HSE06+D3 run on gallium oxychloride (space group Pca2_1) finished: volume per atom = 19.6 Å3/atom
PBEsol run on ilmenite-type magnesium metagermanate (space group R-3) finished: volume per atom = 9.8 Å3/atom; vs experimental value: volume 9.67 Å³/atom (diffraction)
r2SCAN+rVV10 run on ordered Ga0.25Al0.75As (space group P-4m2) finished: volume per atom = 22.7 Å3/atom
HSE06 run on Y2NCl3 (space group P2_1/m) finished: volume per atom = 22.5 Å3/atom; vs experimental value: Y2NCl3 (C2/m): volume 21.86 Å³/atom (diffraction)
r2SCAN run on NaGeP (space group P6_3mc) finished: volume per atom = 21.6 Å3/atom
r2SCAN+rVV10 run on sodium hexachloropalladate(IV) (space group Fm-3m) finished: volume per atom = 23.4 Å3/atom
r2SCAN+rVV10 run on RaHgSe2 (space group Amm2) finished: volume per atom = 32.9 Å3/atom
PET-OMat-S (machine-learned potential) run on rock-salt barium sulfide (space group Fm-3m), -0.75% biaxial strain parallel to (111) finished: volume per atom = 33.4 Å3/atom; vs experimental value: unstrained BaS (Fm-3m): volume 32.58 Å³/atom (diffraction)
r2SCAN run on BaCrRuH6 (space group Cc) finished: volume per atom = 11.8 Å3/atom
r2SCAN+rVV10 run on LiSeH (space group Cc) finished: volume per atom = 17.8 Å3/atom
r2SCAN run on DyNiIn (space group P-62m) finished: volume per atom = 19.8 Å3/atom
PET-OMAD-S (machine-learned potential) run on Li2AuGe (space group F-43m) finished: volume per atom = 14.5 Å3/atom; vs experimental value: volume 14.68 Å³/atom (diffraction)
r2SCAN run on LuIrSi (space group Pnma) finished: volume per atom = 17.0 Å3/atom; vs experimental value: volume 16.97 Å³/atom (diffraction)
r2SCAN run on Na5NiO3Se (space group Pmc2_1) finished: volume per atom = 16.7 Å3/atom
r2SCAN+rVV10 run on KAu2As (space group I4_1/amd) finished: volume per atom = 31.1 Å3/atom
r2SCAN run on La3O4Br (space group R-3m) finished: volume per atom = 19.7 Å3/atom
SevenNet-0 (machine-learned potential) run on lithium zinc antimonide (space group P4/nmm) finished: volume per atom = 21.5 Å3/atom
r2SCAN run on cesium hexachlorogermanate (space group Fm-3m) finished: volume per atom = 30.6 Å3/atom; vs experimental value: volume 29.56 Å³/atom (diffraction)
HSE06 run on CaB3C4N (space group Pmm2) finished: volume per atom = 11.6 Å3/atom
r2SCAN run on Zr2HfCN2 (space group I4/mmm) finished: volume per atom = 12.2 Å3/atom
optB86b-vdW run on HSi2O3Cl (space group Cm) finished: volume per atom = 16.5 Å3/atom
r2SCAN+rVV10 run on lithium tetrachloroaluminate (space group Pmn2_1) finished: volume per atom = 24.4 Å3/atom; vs experimental value: LiAlCl4 (P21/c): volume 24.63 Å³/atom (diffraction)
r2SCAN+D4 run on BiCdO2Cl (space group P2_1/m) finished: volume per atom = 18.7 Å3/atom; vs experimental value: volume 18.65 Å³/atom (293 K, diffraction)
LDA run on niccolite (nickel arsenide), under 8 GPa pressure finished: volume per atom = 13.0 Å3/atom; vs experimental value: NiAs (P63/mmc) at ambient pressure: volume 14.07 Å³/atom (diffraction)